crystal  symmetry  functional  result  experiment
alpha-copper indium diselenide (CuInSe2)  -  PBEsol  direction-averaged CLTE at 300 K 6.628 ×10⁻⁶ K⁻¹; Grüneisen parameter at 300 K 0.757; CP(T = 300 K) 95.96 J/(mol K); entropy (298.15 K) 158.72 J/(mol K)  linear thermal expansion coefficient 6.6 10⁻⁶/K (chalcopyrite, 300 K), standard entropy 158.2 J/(mol K) (298.15 K, adiabatic calorimetry)
Ti₄AuSiC₂  P-6m2  PBEsol+DMFT  γel 13.904 mJ/(mol K²)  -
Cu₂ZrIn  Fm-3m  r²SCAN  heat capacity at constant volume (50 K) 35.6 J/(mol K); heat capacity at constant volume (100 K) 72.0 J/(mol K); heat capacity at constant volume (200 K) 91.2 J/(mol K); heat capacity at constant volume (298 K) 96.0 J/(mol K); heat capacity at constant volume (600 K) 98.8 J/(mol K); heat capacity at constant volume (1000 K) 99.6 J/(mol K)  -
Ta6GaSb  Pm-3  r²SCAN  E above hull 76 meV per atom; cohesive energy per atom 6.78 eV/atom; electronic DOS g(EF) 1.27 per eV per atom; band-structure Sommerfeld coefficient γ_band 24.00 mJ/(mol K²); ρ 14.89 g cm⁻³; formation energy per atom including spin-orbit coupling -0.141 eV/atom  -